With r²SCAN with HSE06's shift, we obtain for amorphous Al59Si22B19 oxide (remark: a learned potential made the glass) a calculated Tauc gap of 6.246 eV and a refractive index at 633 nm of 1.608.
Experiment gives Fe3Pt (Pm-3m) a = 3.727 Å. Calculations on L12 Fe$_{3}$Pt (Pm$\bar{3}$m) with optB86b-vdW yield a lattice constant a of 3.707 Å.
Calculations on BSeF (C2/m) with r²SCAN+rVV10 yield an electron density of states mass of 1.2 m_e, an effective density of conduction states at 300 K of 3.2e+19 per cm³, a distance to the next conduction band of 2.68 eV, a hole mass of 0.46 m_e, a hole density of states mass of 1.7 m_e and an effective density of valence states at 300 K of 5.6e+19 per cm³.
With r²SCAN+U, we obtain for perovskite potassium copper trifluoride (I4/mcm) a field gradient Vzz (K) of -0.089 ×10²¹ V/m², a field gradient's asymmetry (K) of 0.00, a quadrupole coupling size (K) of 0.129 MHz, a highest NQR line (K) of 0.065 MHz, a field gradient Vzz (Cu) of -21.9 ×10²¹ V/m² and a field gradient's asymmetry (Cu) of 0.55.
With DFT-r2SCAN, we obtain for intermetallic Cu$_{4}$Zn$_{5}$Al (C2/m) a states at the Fermi level per eV per atom of its element (Cu 3d) of 0.073, a states at the Fermi level per eV per atom of its element (Zn 3d) of 0.006 and a states at the Fermi level per eV per atom of its element (Al 3p) of 0.49.
With DFT-r2SCAN, we obtain for intermetallic V$_{4}$Cr$_{2}$Ga (R$\bar{3}$m) a plasma frequency of 1.98 eV, a rms Fermi velocity of 1.19 ×10⁵ m/s, a resistivity times mean free path of 17.0 ×10⁻¹⁶ Ω m², a lowest plasma frequency of 1.75 eV, a highest plasma frequency of 2.36 eV and a resistivity times mean free path along best axis of 12.5 ×10⁻¹⁶ Ω m².
Calculations on Ta vacancy in Ta4Co5As5 (I-4) (in the growth that favours it most) with r²SCAN with HSE06 band edges yield a formation energy with Fermi level at valence band top (charge -1) of 2.52 eV, a formation energy with Fermi level at valence band top (charge -2) of 3.64 eV and a formation energy with Fermi level at valence band top (charge -3) of 5.29 eV.
With DFT (LDA), we obtain for Ba$_{3}$OsRu$_{2}$Rh$_{3}$P$_{6}$ (F222) a density of states within about 0.4 eV of the Fermi level of 0.411 states/eV per atom.
With DFT-r2SCAN, we obtain for B2 Cu2 O6 Zn1 (P21/c) a hole mass (along b) of 2.0 m_e and a hole mass (at 13° from the normal to the bc plane) of 43 m_e.
Calculations on intermetallic La$_{3}$Mg$_{4}$Ni$_{4}$ (Immm) with DFT-r2SCAN (remark: metallic, and in good metals electrons carry most of the heat) yield a bulk over shear modulus of 3.45, a longitudinal sound speed of 3.91 km/s, a transverse sound speed of 1.79 km/s, a mean sound speed of 2.02 km/s, a Debye temperature of 218 K and a minimum lattice thermal conductivity of 0.55 W/(m K).
Calculations on a Te self-interstitial (Te$_{i}$) in Zn$_{4}$TeSe$_{3}$ (P$\bar{4}$3m) (in the growth regime where the defect forms most readily) with r²SCAN+rVV10 with HSE06 band edges yield a formation energy with Fermi level at valence band top (charge +3) of 2.96 eV, a formation energy with Fermi level at valence band top (charge +2) of 2.02 eV and a formation energy with Fermi level at valence band top (charge +1) of 2.29 eV.
With MN12-L, we obtain for titanium iridium platinum germanide (Ti$_{2}$IrPtGe$_{2}$) (P$\bar{4}$m2) a density of states within about 0.4 eV of the Fermi level of 0.843 states/eV per atom.
With HSE06 + SOC, we obtain for hole transport in AgBiP$_{2}$S$_{6}$ (P$\bar{1}$) a Seebeck coefficient at 900 K (doping 1e+18 per cm³) of 711 μV/K, a Seebeck coefficient at 900 K (doping 1e+19 per cm³) of 514 μV/K, a Seebeck coefficient at 900 K (doping 1e+20 per cm³) of 315 μV/K and a Seebeck coefficient at 900 K (doping 1e+21 per cm³) of 121 μV/K.
Calculations on tantalum iron silicide (Ta$_{4}$Fe$_{4}$Si$_{7}$) (I4/mmm) with DFT-r2SCAN yield a nearest neighbours (Fe–Si) of 2.31 Å, a nearest neighbours (Si–Si) of 2.37 Å and a nearest neighbours (Ta–Si) of 2.64 Å.
With DFT-r2SCAN, we obtain for intermetallic ScFe$_{4}$Zn$_{8}$ (I4/mmm) an interband ε2 (3 eV) of 15 and an interband ε2 (5 eV) of 9.7.
Calculations on Mg2Pd6B (P4/mmm) with DFT-r2SCAN yield a quadrupole coupling size (B) of 0.312 MHz and a highest NQR line (B) of 0.156 MHz.
With DFT-HSE06, we obtain for LiLaPtSn (F-43m) (on the lattice of LiScPtSn) a calculated smallest direct gap of 1.782 eV.
When CuScSe2 (trigonal, P-3) is measured, the density is 5.39 g/cm³ (X-ray). With DFT-r2SCAN, we obtain for copper scandium selenide (CuScSe$_{2}$) (C2/m) an energy above hull of 35 meV/atom, a cohesive energy of 4.50 eV/atom and a density of 5.26 g/cm³.
With r²SCAN with HSE06 band edges, we obtain for a Cu antisite on the As site (CuAs) in aktashite (Cu$_{6}$Hg$_{3}$As$_{4}$S$_{12}$) (Wyckoff 9b, (x, y, z) = (0.17, 0.12, 0.99)) (remark: further charges may be stable) a unpaired electrons (charge -1) of 1 and a unpaired electrons (charge -2) of 0.00.
Calculations on rubidium potassium zinc bromide (RbKZn$_{2}$Br$_{6}$) (C2/c) with r²SCAN+rVV10 yield an energy above hull of 50 meV/atom, a cohesive energy of 2.78 eV/atom and a density of 3.44 g/cm³.
With DFT-r2SCAN, we obtain for intermetallic La$_{5}$MgIn$_{3}$ (P6$_{3}$/mcm) a volume of 32 Å³ per atom.
Calculations on bismuth tin iridium oxide (BiSnIrO$_{6}$) (P$\bar{3}$1c) with DFT-r2SCAN (remark: has imaginary modes) yield a most imaginary phonon frequency of -120 cm-1.
With DFT-r2SCAN, we obtain for Zr2AuO (Cmcm) a volume of 16 Å³ per atom.
Calculations on intermetallic Sc$_{3}$TiGa$_{4}$ (Pmma) with DFT-r2SCAN yield a resistivity times mean free path along worst axis of 35.7 ×10⁻¹⁶ Ω m² and a spin polarisation of current of -18 %.